{"formula": "Sn₃SiSe₆O₂", "sg": "C222", "xc": "SCAN+rVV10", "remark": "doubtful: it includes the strain energy of another functional's geometry", "formation energy [eV/atom]": -0.5}
{"formula": "RbLuO2", "sg": "P63/mmc", "xc": "GGA-PBEsol", "formation energy [eV/atom]": -2.8}
{"formula": "Ca2Cu15Ag2", "sg": "R-3m", "xc": "r²SCAN", "formation energy [eV/atom]": 0.0}
{"formula": "BiMnO₃", "sg": "C2/c", "xc": "revPBE", "formation energy [eV/atom]": -1.3}
{"formula": "Al₂Te₃", "sg": "I4₁md", "xc": "SevenNet-0 (machine-learned potential)", "formation energy [eV/atom]": -0.5, "lab value": "Al2Te3 (phase not stated): formation enthalpy = -78 kcal/mol (298 K, combustion microbomb calorimetry)"}
{"formula": "Ti₂VB₆", "sg": "P6/mmm", "xc": "MS2", "formation energy [eV/atom]": -0.9}
{"formula": "Ir₂S₃", "sg": "Pbcn", "xc": "r2SCAN+rVV10, corrected for spin-orbit coupling", "formation energy [eV/atom]": -0.5, "lab value": "formation enthalpy = -240 kJ/mol (298 K, thermochemical tables)"}
{"formula": "Ti₂Ge₃", "sg": "Fmmm", "xc": "r²SCAN", "formation energy [eV/atom]": -0.4}
{"formula": "HfCoZn₃", "sg": "P2₁/m", "xc": "r²SCAN", "formation energy [eV/atom]": -0.2}
{"formula": "NaLi₄Cu₅Te₅", "sg": "I4̄", "xc": "r2SCAN+rVV10", "formation energy [eV/atom]": -0.6}
{"formula": "C12H8Cl2N4Ni", "sg": "Fdd2", "xc": "r2SCAN+rVV10", "formation energy [eV/atom]": 0.0}
{"formula": "CsRb₃C₄N₄", "sg": "Fmm2", "xc": "N12", "formation energy [eV/atom]": -0.3}
{"formula": "SrInSnH", "sg": "P3m1", "xc": "r2SCAN+D3(BJ)", "remark": "doubtful: it includes the strain energy of another functional's geometry", "formation energy [eV/atom]": -0.5}
{"formula": "YAgSeS", "sg": "P2₁", "xc": "r²SCAN", "formation energy [eV/atom]": -1.5}
{"formula": "ScZn₃", "sg": "Pm3̄m", "xc": "GGA-PBEsol", "formation energy [eV/atom]": -0.3}
{"formula": "RbCr(CO₃)₂", "sg": "R3̄", "xc": "r2SCAN+U", "formation energy [eV/atom]": -1.9}
{"formula": "Mo₃WTe₂S₂Se₄", "sg": "Pm", "xc": "revTPSS", "remark": "doubtful: it includes the strain energy of another functional's geometry", "formation energy [eV/atom]": -0.6}
{"formula": "CaPuPd₂P₂", "sg": "P3̄m1", "xc": "r²SCAN", "formation energy [eV/atom]": -1.2}
{"formula": "RbP", "sg": "Pnma", "xc": "r2SCAN+rVV10", "formation energy [eV/atom]": -0.4}
{"formula": "helvine (Be₃Mn₄Si₃O₁₂S)", "xc": "rev-vdW-DF2", "formation energy [eV/atom]": -2.4}
{"formula": "In₂S", "sg": "P31m", "xc": "DFT-LDA", "remark": "doubtful: it includes the strain energy of another functional's geometry", "formation energy [eV/atom]": -0.4}
{"formula": "Pr₃Ga₃Ge₂O₁₀S₃", "sg": "P6̄2c", "xc": "BLYP", "formation energy [eV/atom]": -2.1}
{"formula": "SmVO4", "sg": "I41/amd", "xc": "r²SCAN", "formation energy [eV/atom]": -3.3}
{"formula": "Sc3Co2Sn3", "sg": "Cmcm", "xc": "r²SCAN", "formation energy [eV/atom]": -0.5}